Computed values

When ZnPtAs [F-43m] is calculated with AM05, the lowest ω_opt(Γ) (< 0 if imaginary) is 136.7 cm⁻¹.

When Co₂MnAl [Fm-3m] is calculated with DFT-r2SCAN, the G is 118 GPa and the elastic modulus is 296 GPa.

When TaNb₂Co₆Ga₃ [Immm] is calculated with HSE03, the calculated band-gap energy is 0.00 eV.

When substitutional N on the O site neighboring a vacancy on the O sublattice in rock-salt magnesium monoxide is calculated with DFT-HSE06, the (+1/+2) level relative to the valence band maximum is 1.51 eV, the (+1/+2) level's depth below the conduction band minimum is 5.03 eV, the (0/+1) level relative to the valence band maximum is 3.16 eV, the (0/+1) level's depth below the conduction band minimum is 3.38 eV, the (−1/0) level relative to the valence band maximum is 4.33 eV and the (−1/0) level's depth below the conduction band minimum is 2.21 eV.

We ran DFT-r2SCAN on MgMnAu2 [P4/mmm] and found that its average interband ε₂ between 800 and 2500 nm is 30.

When C9H9FN2O [P-1] is calculated with r2SCAN+rVV10, the G is 7.5 GPa, the elastic modulus is 19.5 GPa, the Poisson's ratio ν is 0.29, the theoretical density is 1.51 g/cm^3, the bulk modulus B is 13.1 GPa and the A^U is 7.8.

As measured, La2Hf2O7 (pyrochlore, Fd-3m) has a density of 7.84 g/cm³. When La2Hf2O7 [Cmc21] is calculated with DFT-r2SCAN, the G is 61.0 GPa, the elastic modulus is 156 GPa, the Poisson's ratio ν is 0.28, the theoretical density is 7.74 g/cm^3, the bulk modulus B is 105 GPa and the A^U is 1.9.

We ran DFT-PBEsol on WV₃O₈ [Cmmm] (biaxially strained by +2% in the (001) plane) and found that its electronic density of states near the Fermi level (within about 0.4 eV) is 0.510 states/eV per atom, its spin polarization ratio near the Fermi energy is 45.94 %, its largest on-site spin moment is 1.314 μB, its strain energy is 10.04 meV atom⁻¹ and its average of the two in-plane principal stresses (tension taken as positive) is 8.028 GPa.

When BiScSe₃ [R3m] is calculated with r2SCAN and r2SCAN+rVV10 (remark: signs depend on the cell's orientation), the 33 component of the linear electro-optic tensor r is 17.0 pm/V, the 22 component of the linear electro-optic tensor r is -7.75 pm/V, the 51 component of the linear electro-optic tensor r is -5.09 pm/V and the 13 component of the linear electro-optic tensor r is 0.00 pm/V.

When NaBrCl₂ [R-3m] is calculated with PET-MAD-S 1.6 (machine-learned potential) (remark: doubtful: it relaxed to a cell whose proportions differ from the given one's by over 8%), the c11 is -0.91 GPa, the c12 is 30.66 GPa, the c13 is 17.11 GPa, the c33 is 31.73 GPa and the c44 is 3.51 GPa.

Experimentally, NiSe2 (Pa-3) has a volume of 17.65 Å³/atom (diffraction). We ran rVV10 on NiSe2 [P63mc] and found that its V/N is 19.5 Å³/atom.

When the (201) PbSm₂ZrO₇ surface [P4₁22] is calculated with DFT-r2SCAN (remark: may be polar), the E_surf is 1.23 J m-2.

We ran r2SCAN+SOC on electrons in LiInS2 [Pna21] and found that its S at carrier concentration 1e+18 cm⁻³ and T = 600 K is -448 μV K⁻¹, its S at carrier concentration 1e+19 cm⁻³ and T = 600 K is -254 μV K⁻¹ and its S at carrier concentration 1e+20 cm⁻³ and T = 600 K is -96 μV K⁻¹.

We ran DFT-r2SCAN on an As-on-Ga antisite neighboring substitutional In on the Ga site in ZB gallium monoarsenide and found that its complex binding energy (positive = bound) for (As_{Ga}-In_{Ga})•• formed from As_{Ga}•• + In_{Ga}× is 0.01 eV, its complex binding energy (positive = bound) for (As_{Ga}-In_{Ga})• formed from As_{Ga}• + In_{Ga}× is 0.00 eV and its complex binding energy (positive = bound) for (As_{Ga}-In_{Ga})× formed from As_{Ga}× + In_{Ga}× is -0.01 eV.

When Na2In2GeSe6 [Cc] is calculated with r2SCAN+rVV10, the conduction-band density-of-states effective mass is 0.35 m_e, the effective density of states at the conduction band edge at 300 K is 5.2e+18 per cm³, the energy difference between the first and second conduction bands is 0.28 eV, the hole effective mass mp* is 1.4 m_e, the m*_DOS,h is 3.9 m_e and the effective DOS Nv (T = 300 K) is 1.9e+20 per cm³.

We ran DFT-r2SCAN on Pd₂CuSn [P4/mmm] and found that its interband imaginary permittivity ε″ at 3 eV is 9.2 and its interband imaginary permittivity ε″ at 5 eV is 6.7.

When spinel CuAl₅S₈ is calculated with AMSET without the carriers' screening of phonons (r2SCAN's bands fitted to HSE06's, with spin-orbit coupling), the POP share of the total hole scattering rate at 600 K (pure crystal) is 91 %, the p-type power factor anisotropy at 600 K (AMSET, best-axis peak over worst-axis value at the same doping) is 1.0, the (S²σ)_max for hole doping along the highest-PF axis (AMSET, T = 600 K) is 13.8 μW/(cm K²), the electrical conductivity σ computed with AMSET for 10¹⁹ cm⁻³ hole doping at 600 K is 5 S/cm and the AMSET carrier mobility at a p-type doping level of 10¹⁹ cm⁻³ and T = 600 K is 3 cm²/Vs.

When Sc₂BaSnO₆ [R3] (using the Sc₂PbSnO₆ cell parameters) is calculated with DFT-r2SCAN (remark: without LO-TO splitting), the highest phonon wavenumber at q = 0 (without LO–TO splitting) is 706 cm⁻¹.

We ran DFT-HSE06 on CuSi [P6₃/mmc] and found that its calculated band-gap energy is 0.00 eV.

When SrMgS₂O₈ [P-3m1] is calculated with MS-B86bl, the V/N is 13.8 Å³/atom.

When kesterite CZGeS (600 K) is calculated with DFT-r2SCAN, the lattice heat conductivity is 3.7 W m⁻¹ K⁻¹, the kL (no isotope scattering) is 3.7 W m⁻¹ K⁻¹, the κL at 100 nm grain size is 2.2 W m⁻¹ K⁻¹, the lattice contribution to the thermal diffusivity is 1.7 mm²/s, the constant-volume heat capacity is 2.18 MJ/(m³ K) and the heat-capacity-weighted anharmonic phonon linewidth as a percentage of frequency is 6.6.

We ran DFT-r2SCAN on Ca₂AuGa₃Al₄ [P-4m2] and found that its reflectance at 450 nm is 61 %, its reflectance at 550 nm is 59 %, its reflectance at 633 nm is 53 % and its reflectance at 650 nm is 52 %.

When a neutral Zr-on-Fe antisite in ScZr₂Fe [P4mm] (32 atoms per supercell) is calculated with DFT-PBEsol, the electronic density of states near the Fermi level (within about 0.4 eV) is 1.135 states/eV per atom, the spin polarization ratio near the Fermi energy is 0.07 %, the total magnetic moment per cell is 0.632 μB and the largest on-site spin moment is 0.193 μB.

We ran DFT-r2SCAN on Ba₂AgGa₃Al₄ [P-4m2] and found that its small-sphere absorption in water over the 400–700 nm range is 12 μm²/μm³ and its small-sphere absorption in water over the 700–1350 nm range is 5.5 μm²/μm³.